First-principles data

Formula & Symmetry & Case & Method & Cell volume per atom [A^3/atom] & measured \\
\hline
Mo$_2$NiPt & Pmm2, no. 25 & at 2 GPa & PET-OMAD-S (machine-learned potential) & 14 & - \\
CaIr$_2$P$_2$ & P3$_2$21, no. 154 & - & DFT-r2SCAN & 18 & volume = 17.74 Å³/atom (diffraction) \\
LuSi & Cmcm & - & optB88-vdW & 20 & - \\
Gd7InMo12O48 & Cm & - & DFT-r2SCAN & 17 & - \\
La$_2$ScZn & Imm2, no. 44 & - & DFT-r2SCAN & 28 & - \\
Rb$_2$SrNiF$_6$ & Fm$\bar{3}$m, no. 225 & - & r²SCAN+U & 17 & - \\
W2AuPd3 & Pmm2 & - & EAM (force field) & 16 & - \\
In2AlN3 & P-3m1 & -2.4% biaxial strain in the (0001) plane & SCAN & 11 & - \\
InGa2Al3As6 & P3m1 & - & r²SCAN+SOC & 24 & - \\
Al$_2$HfN$_2$ & R$\bar{3}$m, no. 166 & - & r²SCAN+D3(BJ) & 11 & - \\
Sc$_5$PSe$_4$ & I4/m, no. 87 & - & DFT-PBEsol & 19 & - \\
SrMnWO$_6$ & P$\bar{1}$, no. 2 & - & r²SCAN+U & 14 & - \\
AgCdGaSiP$_2$S$_2$ & P$\bar{4}$2$_1$m, no. 113 & - & DFT-r2SCAN & 22 & - \\
Sr$_2$NiO$_2$Br$_2$ & I4/mmm, no. 139 & spins ferromagnetic & rev-vdW-DF2 & 20 & - \\
CaCo$_6$P$_4$ & P$\bar{6}$m2, no. 187 & - & DFT-r2SCAN & 12 & - \\
cubic Laves phase HoIr$_2$ & - & - & revPBE+D3 & 17 & volume = 17.51 Å³/atom (diffraction) \\